Computed values

At the r2SCAN meta-GGA level, Cd$_{4}$Hg$_{3}$I$_{2}$Te$_{6}$ (Cm) shows a total magnetic moment per atom of 0.00 μ_B/atom. According to r2SCAN meta-GGA, Ba$_{3}$Ga$_{3}$Si$_{2}$ (Cmcm) has a mean Bader charge on barium atoms of 1.16 e, a mean Bader charge on gallium atoms of -0.50 e and a mean Bader charge on silicon atoms of -1.00 e. According to r2SCAN+rVV10, triclinic C₄H₆AgN₃O₃S (P1̄) has an E$_{hull}$ of 458 meV per atom, an atomization energy per atom of 4.24 eV per atom and a mass density of 2.51 g cm⁻³. According to HSE06 hybrid DFT, BaTa2O6 (C2/m) has a calculated E$_{g}$^dir of 5.730 eV. When BaTa2O6 (tetragonal, P4/mbm) is measured, the band gap is 3.8 eV. According to HSE06 + spin-orbit coupling, conduction electrons in CsH$_{2}$PO$_{2}$ (cesium hypophosphite) (Pnma) has a thermoelectric power at room temperature and a carrier density of 1e+18 cm⁻³ of -606 μV/K, a thermoelectric power at room temperature and a carrier density of 1e+19 cm⁻³ of -409 μV/K, a thermoelectric power at room temperature and a carrier density of 1e+20 cm⁻³ of -221 μV/K and a thermoelectric power at room temperature and a carrier density of 1e+21 cm⁻³ of -72 μV/K. At the r2SCAN+rVV10 level, Te$_{4}$Ti$_{2}$Zr (C2/m) shows a D(E$_{F}$) with spin-orbit interaction of 0.46 per eV per atom. At the r2SCAN+rVV10 shifted to the HSE06 gap level, AcBrTe (Pnma) shows a RI (long-wavelength limit) of 2.55, an electronic contribution to the dielectric constant of 6.52, a RI at 589 nm of 2.76, an optical birefringence (λ → ∞) of 0.074, a birefringence (λ = 589 nm) of 0.119 and a threshold energy for direct absorption of 1 per micrometer of 2.56 eV. At the r2SCAN+rVV10 level, P$_{2}$PdS$_{6}$ (C2) shows an electron effective mass m* of 0.86 m₀. According to r2SCAN meta-GGA, CaCdF$_{6}$Hg (P4$_{2}$nm) has an E$_{hull}$ of 64 meV per atom, an atomization energy per atom of 3.71 eV per atom, a mass density of 5.41 g cm⁻³ and an E$_{form}$ (SOC) of -2.712 eV per atom. According to r2SCAN meta-GGA, Al$_{3}$CaPd$_{2}$ (P6/mmm) has a first-neighbor distance r(Pd–Al) of 2.58 Å and a first-neighbor distance r(Ca–Pd) of 2.97 Å. At the r2SCAN meta-GGA level, InNi$_{5}$Sc$_{12}$ (Immm) shows a total magnetic moment per atom of 0.00 μ_B/atom. According to r2SCAN meta-GGA, a B$_{2}$Mo$_{2}$Os(221) slab (Pnnm) has an E$_{vac}$ − E$_{F}$ of 4.91 eV. According to PET-OMAD-S (machine-learned potential), ordered La$_{2}$S$_{2}$Te$_{0.5}$Se$_{0.5}$ (C2/m) has a G$_{H}$ of 12.16 GPa, an aggregate Young's modulus Y (VRH) of 33.12 GPa, a highest Gamma-point phonon wavenumber of the calculated cell of 258.1 cm-1, an enthalpy of mixing ΔH$_{mix}$ from the Immm end members La$_{2}$S$_{2}$Te and La$_{2}$S$_{2}$Se of 4.327 meV per atom, a Hill-averaged Poisson ratio of 0.362 and a polycrystalline longitudinal elastic wave velocity v$_{l}$ of 3.593 km s⁻¹. At the PET-OMAD-S (machine-learned potential) level, Ca$_{2}$Ni$_{2}$O$_{5}$ (P4/mmm) (+3.6% biaxial strain parallel to (110)) shows an energy relative to the unstrained structure of 22.36 meV per atom and a mean in-plane stress σ$_{∥}$ (positive = tensile) of 8.643 GPa. According to r2SCAN meta-GGA, GaLiO$_{4}$Pd (Imma) has a m*$_{h}$,a of 0.72 m₀, a hole effective mass along the c axis of 2.2 m₀ and a m*$_{h}$,b of 7.5 m₀. According to r2SCAN+rVV10, monolayer BiOBr on W(110) has an unrelaxed work of adhesion of 0.601 J/m2, a vertical distance between the monolayer and the surface of 2.68 Å, a WF of the contact of 4.91 eV and a VL shift on addition of the two-dimensional layer of -0.608 eV. At the r2SCAN meta-GGA level, In$_{4}$Sc$_{3}$Zr$_{2}$ (C2/m) shows an indium 5p occupation number per atom of 2.4 and an In 5p-band center vs. E$_{F}$ (occupied states) of -2.52 eV. According to HSE06 hybrid DFT, K$_{2}$Na$_{3}$P$_{3}$Si (Pnma) has a calculated minimum vertical gap between the valence and conduction bands of 1.56 eV and a calculated E$_{gap}$ with SO coupling of 1.52 eV. According to r2SCAN meta-GGA, kesterite Ag$_{2}$Se$_{4}$SiZn has a one-dimensional rms displacement of Ag atoms at 298 K of 0.187 Å, a one-dimensional rms displacement of Zn atoms at 298 K of 0.135 Å, a one-dimensional rms displacement of Si atoms at 298 K of 0.105 Å and a one-dimensional rms displacement of Se atoms at 298 K of 0.127 Å. At the r2SCAN meta-GGA level, LiBO2 (P41212) shows a volume per atom of 7.2 A^3/atom. Experimentally, LiBO2 (P21/c) has a volume of 9.26 Å³/atom (diffraction). According to r2SCAN meta-GGA, Ca$_{5}$Pd$_{6}$Sr (Immm) has a PDOS(E$_{F}$) of strontium 4d orbitals per eV per atom of Sr of 0.40, a PDOS(E$_{F}$) of calcium 3d orbitals per eV per atom of Ca of 0.28 and a PDOS(E$_{F}$) of palladium 4d orbitals per eV per atom of Pd of 0.15. According to r2SCAN meta-GGA, MoTa$_{6}$W$_{5}$ (Immm) has an imaginary dielectric function ε$_{2}$ (interband only) at 3 eV of 17 and an imaginary dielectric function ε$_{2}$ (interband only) at 5 eV of 21. According to r2SCAN+rVV10, Ca2Ge2Bi (Cmmm) has a bismuth 6p occupation number per atom of 3.9 and a Bi 6p-band center vs. E$_{F}$ (occupied states) of -2.53 eV. At the r2SCAN meta-GGA level, Ga$_{2}$HfIn (Pmm2) (treated as non-magnetic) shows a mass density of 9.12 g cm⁻³, an atomization energy per atom of 3.97 eV per atom and a DOS at the Fermi level of 0.306 per eV per atom. At the BEEF-vdW level, D019 lanthanum trialuminide shows a lattice parameter a of 6.699 Å and a c of 4.599 Å. Experiment gives it a = 6.662, c = 4.609 Å (powder, X-ray diffraction). According to r2SCAN meta-GGA, Co$_{6}$PtY$_{12}$ (Im-3) has an interstitial electron count per f.u. of 1.42. At the r2SCAN+rVV10 level, KTe$_{2}$Zr (R3m) (remark: metallic, and in good metals electrons carry most of the heat) shows a Pugh ratio (K/G) of 1.68, a speed of longitudinal sound waves of 3.53 km s⁻¹, a transverse wave speed c$_{T}$ of 2.04 km s⁻¹, a Debye-averaged speed of sound of 2.26 km s⁻¹, a Debye temperature θ$_{D}$ of 214 K and a lower limit of lattice thermal conductivity of 0.43 W m⁻¹ K⁻¹. At the r2SCAN+U level, Ba$_{2}$F$_{8}$RbV (P2/m) shows an E$_{hull}$ of 97 meV per atom and a mass density of 4.41 g cm⁻³. According to r2SCAN+rVV10, ordered KIn$_{0.5}$Ga$_{0.5}$Br$_{2}$ (P2/m) has an E$_{hull}$ of 103 meV per atom, an atomization energy per atom of 2.94 eV per atom and a mass density of 3.55 g cm⁻³. According to HSE06 hybrid DFT, Li$_{2}$O$_{5}$V$_{3}$ (P4$_{2}$/m) has a volume per atom of 8.9 A^3/atom. At the r2SCAN meta-GGA level, Zn$_{5}$Zr (P6/mmm) shows a CIELAB lightness L* of 78, a CIE 1976 a* coordinate of -3, a CIE b* of 8 and a CIELAB chroma of 9. At the r2SCAN meta-GGA level, Cu$_{2}$Na$_{2}$Se$_{4}$Th (C2/m) shows an electron DOS mass m$_{de}$ of 1.1 m₀, an effective density of states at the conduction band edge at room temperature of 2.9e+19 cm⁻³, a splitting between the lowest and second-lowest conduction bands of 0.64 eV, a m$_{h}$* of 0.89 m₀, a valence-band density-of-states effective mass of 1.9 m₀ and a VB effective density of states at room temperature of 6.6e+19 cm⁻³.